When orthorhombic Ba$_{5}$Ta$_{2}$O$_{10}$ [Cmc2$_{1}$, orthorhombic] is calculated with DFT (r2SCAN), the density-of-states mass of conduction electrons is 0.89 m0, the effective conduction band density of states (300 K) is 2.1e+19 cm⁻³, the spacing of the two lowest CBs is 0.08 eV, the m$_{h}$* is 24 m0, the hole density-of-states effective mass is 18 m0 and the hole effective density of states (Nv) at room temperature is 1.9e+21 cm⁻³. When TlCd2PaO6 [R3] is calculated with r2SCAN shifted to the HSE06 gap, the RI at 589 nm (polarization ⊥ c) is 2.22 and the index of refraction along c at a wavelength of 589 nm is 2.18. When orthorhombic PbB$_{4}$O$_{7}$ [Pmn2$_{1}$, orthorhombic] is calculated with DFT (r2SCAN), the main Raman peak position is 104 cm⁻¹, the percentage contribution of the strongest mode to the total integrated Raman intensity is 33, the absolute Raman scattering efficiency of the strongest line is 33 ×10⁻⁹ per cm per sr, the Raman efficiency summed over all modes is 100 ×10⁻⁹ per cm per sr and the average high-frequency dielectric constant ε$_{∞}$ is 3.70. When monoclinic CuBeGaSe$_{3}$ [Cm, monoclinic] is calculated with DFT (r2SCAN), the max. longitudinal piezo coefficient e is 0.21 C m⁻², the highest longitudinal piezoelectric charge constant d is 1.9 pC/N, the highest piezoelectric d constant for shear deformation is 3.7 pC/N, the magnitude of the piezoelectric charge constant under hydrostatic pressure is 0.8 pC/N, the max. longitudinal piezo voltage constant g is 20.9 mV m/N and the highest electromechanical coupling constant K² (thickness mode) is 0.3 %. We ran r2SCAN shifted to the HSE06 gap on rhombohedral Sr$_{3}$YbIrO$_{6}$ [R-3c, rhombohedral] and found that its RI at 589 nm (polarization ⊥ c) is 1.99 and its index of refraction along c at a wavelength of 589 nm is 2.52. We ran hybrid DFT (HSE06) on a pair made of an interstitial hydrogen atom and carbon replacing nitrogen in β-Si$_{3}$N$_{4}$ and found that its metastable (+2/+1) double donor level above the valence band is 0.34 eV, its metastable (+2/+1) double donor level below the conduction band is 5.43 eV, its metastable (−1/−2) double acceptor level above the valence band is 3.38 eV and its metastable (−1/−2) double acceptor level below the conduction band is 2.40 eV. We ran DFT (r2SCAN) on orthorhombic CoNi$_{3}$Ir$_{2}$ [Fddd, orthorhombic] and found that its g(E$_{F}$) is 0.94 per eV per atom. When rhombohedral Sr$_{2}$InRh$_{3}$O$_{8}$ [R3m, rhombohedral] is calculated with SevenNet-l3i5 (machine-learned potential), the second-order elastic constant C$_{11}$ is 163.6 GPa, the second-order elastic constant C$_{12}$ is 113.2 GPa, the second-order elastic constant C$_{13}$ is 58.77 GPa, the second-order elastic constant C$_{33}$ is 145.6 GPa and the second-order elastic constant C$_{44}$ is -3.31 GPa. We ran HSE06 + SOC on electrons in InAsO3 [R3m] and found that its (S²σ/τ)_max at room temperature is 2.8 ×10¹⁰ W/(m K² s), its (S²σ/τ)_max at T = 600 K is 7.8 ×10¹⁰ W/(m K² s) and its (S²σ/τ)_max at T = 900 K is 14 ×10¹⁰ W/(m K² s). We ran MACE-MPA-0 (machine-learned potential) on hexagonal SrPtO$_{3}$ [P6$_{3}$22, hexagonal] and found that its heat of formation is -1.68 eV/atom. We ran rVV10 on an atomically thin sheet of monoclinic SnGeSe$_{3}$ [P2$_{1}$/c, monoclinic] (1-layer-thick film) and found that its direction-averaged hole mass m$_{h}$ (harmonic mean) is 0.713 m0. When AgPdO3 [Cmmm] is calculated with DFT (r2SCAN), the elastic stiffness constant C$_{11}$ is 292 GPa, the elastic stiffness constant C$_{12}$ is 149 GPa, the elastic stiffness constant C$_{13}$ is 115 GPa, the elastic stiffness constant C$_{22}$ is 278 GPa, the elastic stiffness constant C$_{23}$ is 136 GPa and the elastic stiffness constant C$_{33}$ is 239 GPa. When rhombohedral Ba$_{2}$CaB$_{6}$O$_{12}$ [R-3, rhombohedral] is calculated with DFT (r2SCAN), the electron effective mass m* is 0.57 m0. When valence-band holes in tetragonal ordered AgGa$_{0.5}$Al$_{0.5}$Se$_{2}$ [I-4, tetragonal] is calculated with HSE06 + SOC, the peak thermoelectric power factor per relaxation time at room temperature for a thermopower magnitude of 100 μV/K or more is 9.4 ×10¹⁰ W/(m K² s). When Cu substituting for Co in Co2AuSn4 [R-3m] (1 in 8) is calculated with rMS-RPBEl (remark: doubtful: it includes the strain energy of another functional's geometry), the energy of substitution is -0.05 eV. We ran r2SCAN with HSE06 band edges on a sulfur self-interstitial in spinel ZnSc$_{2}$S$_{4}$ (growth conditions most conducive to defect formation) and found that its defect formation energy of the +2 charge state for E$_{F}$ at the valence band edge is 1.19 eV, its defect formation energy of the +1 charge state for E$_{F}$ at the valence band edge is 1.43 eV and its defect formation energy of the 0 charge state for E$_{F}$ at the valence band edge is 1.87 eV. When Cs2RbAsCl6 [Fm-3m] is calculated with r2SCAN + SOC, the valence-band spin splitting is 0.00 meV, the spin-splitting coefficient α$_{VB}$ is 0.00 eV Å, the conduction-band spin splitting is 0.00 meV and the conduction-band spin-splitting constant α is 0.00 eV Å. We ran DFT (r2SCAN) on tetragonal LaMg$_{8}$ [I4/mmm, tetragonal] and found that its EFG V$_{zz}$ (La) is -3.92 ×10²¹ V/m², its EFG asymmetry (La) is 0.00, its magnitude of e²qQ/h at the La site is 19.5 MHz and its frequency of the uppermost La NQR line is 4.18 MHz. When monoclinic PoSe$_{2}$ [C2/m, monoclinic] is calculated with HSE06+D3, the calculated energy gap is 0.88 eV. We ran r2SCAN+rVV10 on amorphous HfO$_{2}$-La$_{2}$O$_{3}$-SrO (19 mol% La$_{2}$O$_{3}$ and 10.7 mol% SrO, balance HfO$_{2}$) (remark: a learned potential made the glass) and found that its ⟨Z*⟩ of Hf is 4.76 e, its ⟨Z*⟩ of La is 4.19 e, its ⟨Z*⟩ of O is -2.50 e and its ⟨Z*⟩ of Sr is 2.57 e. When O on P's site in luzonite-type InGa3P4 [P-43m] is calculated with r2SCAN with HSE06 band edges, the zero-phonon line for electron capture in charge state 0 is 1.17 eV, the Franck–Condon shift for electron capture at charge 0 is 0.91 eV, the average vibrational quantum for electron capture by a centre of charge 0 is 9 meV, the lower bound on the Huang–Rhys factor S for electron capture in charge state 0 is 103.3 and the classical nonradiative multiphonon (NMP) barrier for electron capture in charge state 0 is 0.02 eV. When CoSn2 [I4/mcm] is calculated with PET-OMat-S (machine-learned potential), the cell volume per atom is 18.6 Å³/atom. Experiment gives it a volume of 18.42 Å³/atom (diffraction). When amorphous Al$_{0.56}$B$_{0.22}$Y$_{0.22}$O$_{1.5}$ is calculated with r2SCAN+rVV10 (remark: a learned potential made the glass; this method failed its lab check; its conductivities tend to be low), the κ$_{AF}$(100 K) is 0.455 W/m-K, the κ$_{AF}$(150 K) is 0.662 W/m-K, the κ$_{AF}$(200 K) is 0.812 W/m-K, the κ$_{AF}$(250 K) is 0.920 W/m-K, the κ$_{AF}$(400 K) is 1.10 W/m-K and the κ$_{AF}$(500 K) is 1.16 W/m-K. When rhombohedral ordered GeSe$_{0.5}$Te$_{0.5}$ [R3m, rhombohedral] is calculated with r2SCAN+rVV10 (remark: without LO-TO splitting), the highest phonon wavenumber at q = 0 (without LO–TO splitting) is 218 cm⁻¹.